DFT results

Formula  Symmetry  System  Functional  Remark  Result  measured
AlIrFeHf  F-43m, #216  -  r²SCAN + SOC  The undoped crystal's own electrons and holes change the coefficient by 10 μV/K or more up to 10¹⁹ per cm³ at 600 K and up to 10²⁰ at 900 K, and the second set's often at heavier doping and lower temperature too. Those values hang on the gap, and on giving electrons and holes the same relaxation time. HSE06 gives these bands a gap of 1.40 eV  undoped carriers of each sign (300 K) 8.2e+15 per cm³; undoped carriers of each sign (600 K) 2e+18 per cm³; undoped carriers of each sign (900 K) 1.8e+19 per cm³  -
CuSO<sub>4</sub>  P-1, #2  -  r²SCAN shifted to the HSE06 gap  -  refractive index at 589 nm (at 28° from b) 1.69; refractive index at 589 nm (at 50° from a) 1.70; refractive index at 589 nm (at 36° from c) 1.87  -
CuGeO<sub>3</sub>  R3c, #161  -  PBEsol  -  reflectance at 589 nm 17.64 %; refractive index at 589 nm 2.146; extinction coefficient at 589 nm 0.725; refractive index at 193 nm 2.063; extinction coefficient at 193 nm 0.617  -
TaLiN<sub>2</sub>  C2/c, #15  -  r2SCAN  -  nearest neighbours (Ta–N) 2.06 Å; nearest neighbours (Li–N) 2.11 Å  -
FeRh2Zn  I4/mmm  neutral Fe vacancy  r2SCAN  -  change of the net moment by a vacancy -2.88 μB  -
In2Se3-tet/PtS<sub>2</sub> heterobilayer  -  -  r²SCAN+rVV10 with HSE06 band edges  this method failed a lab check: barrier for holes  hole barrier from the lower sheet into the upper -1.36 eV  -
V3Mo5  Im-3m  -  LDA  -  volume 14.0 Å³/atom  -
Fe<sub>2</sub>P<sub>2</sub>O<sub>7</sub>·2H<sub>2</sub>O  P2<sub>1</sub>/c, #14  -  r²SCAN+U  -  calculated band gap 3.43 eV  -
Rb<sub>2</sub>H<sub>4</sub>TeO<sub>6</sub>  C2/c, #15  -  r²SCAN+rVV10  -  exfoliation energy 41.5 meV/Å²; exfoliation energy 128 meV/atom; exfoliation energy without relaxing the layer 59.4 meV/Å²; layer ionisation energy 5.62 eV  -
chalcopyrite SnZnAs<sub>2</sub>  -  geometry from r2SCAN plus rVV10 nonlocal correlation  PBEsol-1/2  -  calculated least direct gap 0.73 eV  band gap 0.7 eV (polycrystal, thermal gap from Arrhenius slope of high-temperature conductivity)
ZnNa<sub>2</sub>S<sub>2</sub>  Ibam, #72  electrons  r²SCAN + SOC  -  Seebeck coefficient at 300 K (doping 1e+18 per cm³) -328 μV/K; Seebeck coefficient at 300 K (doping 1e+19 per cm³) -147 μV/K; Seebeck coefficient at 300 K (doping 1e+20 per cm³) -40 μV/K  -
RhRu<sub>5</sub>Ta<sub>4</sub>  C2/m, #12  -  r2SCAN  -  energy of formation -0.44 eV/atom  -
quaternary Heusler MnCoRhSn  F-43m  -  r2SCAN  -  states at Fermi level with spin-orbit coupling 0.30 per eV per atom  -
GeS<sub>2</sub>  P4<sub>2</sub>/nmc, #137  oxygen atom occupying a sulfur lattice site, at the chemical potential limit most favorable to the defect  r²SCAN+rVV10 with HSE06 band edges  -  formation energy with Fermi level in mid gap 0.62 eV  -
Ba<sub>2</sub>SSe  R-3m, #166  -2.4% [0001] uniaxial strain  PBEsol  -  volume 33.3 Å³/atom  -
baddeleyite (ZrO<sub>2</sub>)  -  silicon-aluminum pair (Si<sub>Zr</sub>–Al<sub>Zr</sub>)  HSE06  -  binding energy (positive if they attract) (Fermi level at mid-gap) 0.87 eV; binding energy (positive if they attract) (between neutral defects) 1.00 eV  -
Ti<sub>2</sub>O<sub>9</sub>P<sub>2</sub>  P-1, #2  tantalum atom occupying a titanium lattice site, Wyck. 2i, x/a = 0.28, y/b = 0.77, z/c = 0.15  r²SCAN with HSE06 band edges  further charges may be stable  emission width at 300 K (hole capture at charge 0) 0.84 eV  -
SnBa<sub>2</sub>Sb<sub>2</sub>  Cmc2<sub>1</sub>, #36  -  r²SCAN+rVV10 and r²SCAN  -  largest longitudinal e 0.28 C/m²; largest longitudinal d 7.5 pC/N; largest shear d 20.8 pC/N; size of hydrostatic d 1.0 pC/N; largest longitudinal g 46.6 mV m/N; largest thickness coupling k2 1.0 %  -
a-Ge<sub>0.14</sub>Sb<sub>0.24</sub>Te<sub>0.62</sub>  -  -  r²SCAN+rVV10  a learned potential made the glass  density 5.72 g/cm³  -
InZnBa<sub>3</sub>  P2<sub>1</sub>/c, #14  -  r2SCAN  -  energy of formation -0.26 eV/atom  -
WGa<sub>3</sub>N<sub>5</sub>  Pca2<sub>1</sub>, #29  -  r2SCAN  -  density 7.90 g/cm³; energy above competing phases 112 meV/atom; cohesive energy 4.97 eV/atom  -
FeBi<sub>2</sub>YO<sub>6</sub>  R3, #146  -  r²SCAN+U shifted to the HSE06 gap  -  refractive index at long wavelengths 2.30; electronic permittivity 5.27; refractive index at 589 nm 2.39; birefringence at long wavelengths 0.067; birefringence at 589 nm 0.087; Abbe number 18  -
wurtz-stannite CdCu<sub>2</sub>SiSe<sub>4</sub>  -  indium atom occupying a cadmium lattice site, at the chemical potential limit most favorable to the defect  r²SCAN with HSE06 band edges  -  formation energy with Fermi level at valence band top (charge +1) -0.26 eV; formation energy with Fermi level at valence band top (charge 0) 1.07 eV; formation energy with Fermi level at valence band top (charge -1) 2.53 eV  -
InAlPAs  P3m1  -4.5% uniaxial strain along [1-100]  r2SCAN  -  lattice constant a 3.967 Å; lattice constant c 6.751 Å; density 4.336 g/cm³; mean distance to the nearest neighbour 2.417 Å; shortest distance from Al to its first shell of neighbours 2.362 Å; longest distance from Al to its first shell of neighbours 2.476 Å  -